Computed values

With r2SCAN with HSE06 band edges, we obtain for the sulfur self-interstitial in 15R-ZnS (space group R3m, rhombohedral) a (+/0) donor level above the valence band of 0.68 eV, a (+/0) donor level below the conduction band of 2.75 eV, a (0/2-) transition level above the valence band of 3.05 eV and a (0/2-) transition level below the conduction band of 0.38 eV. Calculations on Cs3NaMnCl6 (space group R-3c) with r2SCAN+U+rVV10 yield a paramagnetic Curie–Weiss temperature of -0.83 K. Calculations on cubic InP(100) with a rhombohedral GeTe(11-20) overlayer with r2SCAN+rVV10 with HSE06 band edges yield a valence-band edge of GeTe above that of InP of 0.80 eV. Calculations on HfNbSi2As2 (space group P4mm) with DFT-r2SCAN yield a D(EF) with spin-orbit interaction of 0.25 per eV per atom. Experiment gives LiI (Fm-3m) a Poisson's ratio of 0.264 (single crystal, 300 K) and a density of 4.06 g/cm³ (activated scintillator). Experiment gives LiI (NaCl structure, Fm-3m) a shear modulus of 10.89 GPa (polycrystal, 298 K, Voigt-Reuss-Hill average of single-crystal constants, from single-crystal elastic constants) and a Young's modulus of 27.45 GPa (polycrystal, 298 K, Voigt-Reuss-Hill average of single-crystal constants, from single-crystal elastic constants). Experiment gives LiI (rock-salt, Fm-3m) a bulk modulus of 17.2 GPa. Calculations on LiI (space group P6_3/mmc, hexagonal) with r2SCAN+rVV10 yield a modulus of rigidity of 13.4 GPa, a Young's modulus of 33.6 GPa, a negative ratio of transverse to axial strain of 0.26, a density of 4.21 g/cc, a B of 23.0 GPa and an elastic anisotropy index Aᵁ of 0.20. With DFT-r2SCAN, we obtain for ScPd6Au (space group P4/mmm, tetragonal) (remark: metallic, and in good metals electrons carry most of the heat) a Pugh ratio (K/G) of 3.29, a longitudinal sound velocity vL of 4.49 km/s, a transverse speed of sound of 2.09 km/s, a Debye-averaged speed of sound of 2.35 km/s, a TD of 280 K and a κph,min of 0.77 W m⁻¹ K⁻¹. With r2SCAN+rVV10, we obtain for orthorhombic IrGe(001) on top of t-HfO2(001) (remark: this method failed a lab check: work of separation) an interface separation energy of 0.863 J/m^2. Calculations on Mo8Cr (space group I4/mmm, tetragonal) ((001)-plane biaxial strain: +1%) with DFT-PBEsol yield an atomic volume of 15.1 Å^3/atom. Calculations on TiFe2Pd8 (space group C2/m) with DFT-HSE06 yield a calculated electronic band gap of 0.00 eV. Calculations on P6/mmm YSi2(11-20) on P-3m1 CaZn2As2(0001) with r2SCAN+rVV10 yield a shortest nearest-neighbor distance across the interface of 2.46 Å and an interfacial dipole of -0.53 eV. With r2SCAN+U, we obtain for LiScVF6 (space group P4_2nm, tetragonal) a Curie transition temperature of 0.35 K, a T_MFA of 0.83 K, a paramagnetic Curie–Weiss temperature of 0.83 K and a spin wave (SW) bandwidth WSW of 0.36 meV. Calculations on a TiReC2(10-12) slab (space group P6_3/mmc, hexagonal) with DFT-r2SCAN yield a surface energy γ of 1.88 J/m^2. With DFT-r2SCAN, we obtain for Rh2ZrSn (space group I4/mmm) a R(450 nm) of 56 %, a R(550 nm) of 55 %, a R(633 nm) of 50 % and a R(650 nm) of 49 %. With vdW-DF, we obtain for Ba4Cu3Ag3 (space group P2_1/m, monoclinic) (2/2 SL) a calculated electronic band gap of 0.00 eV. With PET-OMat-S (machine-learned potential), we obtain for MnRuPtAl (space group F-43m, cubic) a lowest zone-center optical phonon frequency (negative if imaginary) of 161.4 1/cm. Calculations on WAl (space group P4/mmm, tetragonal) with HSEsol yield a lowest zone-center optical phonon frequency (negative if imaginary) of 195.9 1/cm. Calculations on rutile MoO2 (space group P42/mnm) (+1.2% shear strain between [110] and [001]) with vdW-DF (remark: doubtful: the run may have ended in a false, metastable or unconverged electronic or spin state) yield a DOS near EF (about ±0.2 eV) of 1.315 states/eV per atom and a maximum spin magnetic moment on a single atom of 0.000 μB. Calculations on Sc2ZrSi2 (space group P4/mbm) with DFT-r2SCAN yield a R(450 nm) of 42 %, a R(550 nm) of 44 %, a R(633 nm) of 44 % and a R(650 nm) of 44 %. With DFT-r2SCAN, we obtain for ameghinite (NaB3O3(OH)4) a 1s orbital population per H atom (occupied states) of 0.4, an occupied H 1s band centre relative to the VBM of -6.20 eV, a 2p orbital population per B atom (occupied states) of 1.1, an occupied B 2p band centre relative to the VBM of -5.01 eV, a 2p orbital population per O atom (occupied states) of 4.9 and an occupied O 2p band centre relative to the VBM of -3.17 eV. With HISS, we obtain for CuAl2-type FeZr2 a DOS near EF (about ±0.4 eV) of 0.664 states/eV per atom. Calculations on Ag3TaTe2Se2 (space group Cmm2) (at 300 K) with r2SCAN+rVV10 yield a third- to second-order force ratio F3/F2 in percent at classical thermal displacements of 21, a four-phonon percentage of the total scattering rate of heat-carrying phonons of 34 and a percentage of κ_lat carried by phonon coherences of 3. With r2SCAN+U, we obtain for CaCoTeO6 (space group C2, monoclinic) an average on-site plus induced spin moment μs per Co of 1 μB. With r2SCAN+rVV10, we obtain for Cr2Mo2Te5 (space group C2/m) a ΔHf of -0.18 eV atom⁻¹. Calculations on a Ba4InO(010) slab (space group Cmcm, orthorhombic) with RPBE (remark: on (010), next to Ba and In) yield a RPBE energy barrier for N2 dissociation from the molecularly adsorbed state of 1.88 eV, an Ea(N2(g) dissociative adsorption, RPBE) of 1.15 eV, an E_ads(dissociated N2, adjacent fragments, RPBE) of -0.21 eV and a DFT-RPBE transition state energy for dissociative chemisorption of N2 of 1.15 eV. Calculations on RhF3 (space group R-3c) (at 600 K) with DFT-r2SCAN yield a third- to second-order force ratio F3/F2 in percent at classical thermal displacements of 23, a four-phonon percentage of the total scattering rate of heat-carrying phonons of 18 and a percentage of κ_lat carried by phonon coherences of 5. Calculations on Bi2Nb3S6 (space group P6_3/mcm, hexagonal) with DFT-r2SCAN yield a K0 of 73 GPa. Calculations on Sc4CO2N (space group I4/mmm, tetragonal) with DFT-r2SCAN yield a Bader volume averaged over Sc sites of 9.1 Å^3, a Bader volume averaged over C sites of 16.2 Å^3, a Bader volume averaged over O sites of 12.4 Å^3 and a Bader volume averaged over N sites of 14.4 Å^3. With DFT-r2SCAN, we obtain for YRu2 (space group P6_3/mmc, hexagonal) a net spin moment of 0.00 μ_B/atom. Calculations on ScMgCu4Al2 (space group P4/mmm, tetragonal) with DFT-r2SCAN yield a bulk resistivity times mean free path along the axis where the product is largest of 18.8 ×10⁻¹⁶ Ω m². With r2SCAN+D4, we obtain for K2MgZn2Se4 (space group C2/m, monoclinic) an average electronic part of the relative permittivity of 4.747 and a direction-averaged n(0) of 2.179. With DFT-PBEsol, we obtain for KLi2BP2 (space group I4/mmm, tetragonal) a lowest zone-center optical phonon frequency (negative if imaginary) of 78.55 1/cm, an average electronic part of the relative permittivity of 5.963 and a direction-averaged n(0) of 2.442. Calculations on BaAg6Sn2 (space group P4/mmm, tetragonal) with DFT-r2SCAN yield an elastic constant C11 of 111 GPa, an elastic constant C12 of 22.0 GPa, an elastic constant C13 of 53.8 GPa, an elastic constant C33 of 102 GPa, an elastic constant C44 of 31.4 GPa and an elastic constant C66 of 10.1 GPa.